Computed values

compound & space group & functional & α$_{V}$/3 (300 K) [×10⁻⁶ K⁻¹] & heat-capacity-weighted average of the mode Grüneisen parameters at room temperature & C$_{p}$(300 K) [J/(mol K)] & third-law entropy at 298.15 K [J/(mol K)] & measured \\
\hline
CuAgAl$_{2}$Te$_{4}$ & No. 82 & r2SCAN & 8.589 & 0.990 & 189.76 & 316.32 & - \\
hexagonal titanium diboride (TiB2) & - & PET-OMAD-S (machine-learned potential) & 5.488 & 1.350 & 44.46 & 28.053 & linear thermal expansion coefficient 7.8 10⁻⁶/K (mean coefficient), heat capacity 10.58 cal/(mol K) (298 K), standard entropy 28.5 J/(mol K) (hexagonal, 298 K) \\
Co$_{4}$Si$_{3}$Ge$_{5}$ & No. 215 & PET-OMAD-S (machine-learned potential) & 10.12 & 1.723 & 276.0 & 322.9 & - \\
CsCl-type ScRu & - & r2SCAN & 8.769 & 1.646 & 48.44 & 63.22 & - \\
calcium tungstate (CaWO$_{4}$) & No. 88 & PBEsol & 10.70 & 1.064 & 114.66 & 129.84 & linear thermal expansion coefficient 14.1 10⁻⁶/K (scheelite, polycrystal, 298 to 1123 K, dilatometry), Grüneisen parameter 1.13 (tetragonal, 295 K, Hill average of measured adiabatic single-crystal elastic constants), heat capacity 114.1 J/(mol K) (single crystal, 298.15 K, adiabatic calorimetry), standard entropy 126 J/(mol K) (tetragonal) \\
rock-salt lithium bromide (LiBr) & - & PBEsol & 43.44 & 1.916 & 50.62 & 71.88 & linear thermal expansion coefficient 49.8 10⁻⁶/K (300 K), Grüneisen parameter 1.7 (298 K, thermal expansion), heat capacity 48.94 J/(mol K) (298.15 K), standard entropy 74.3 J/(mol K) (298 K) \\
rock-salt TiN & Fm-3m & LDA & 6.065 & 1.759 & 36.54 & 28.22 & linear thermal expansion coefficient 9.4 10⁻⁶/K (mean), heat capacity 37.04 J/(mol K) (298.16 K, 99.5% TiN), standard entropy 7.24 cal/(mol K) (NaCl type, 298 K) \\
rock-salt yttrium monoselenide (YSe) & - & PBEsol & 13.17 & 1.978 & 49.64 & 75.22 & - \\
HfScNi4Si4 & Cmmm & PET-OMAD-S (machine-learned potential) & 10.71 & 1.906 & 221.6 & 253.5 & - \\
CuAgGa2O4 & P2/m & r2SCAN & 6.948 & 1.186 & 157.28 & 173.60 & - \\
sulvanite-type Cu3VTe4 & P-43m & r2SCAN & 12.46 & 0.821 & 191.60 & 305.60 & - \\
half-Heusler ScNiSb & F-43m & PET-OMAD-S (machine-learned potential) & 10.77 & 1.639 & 71.07 & 92.34 & - \\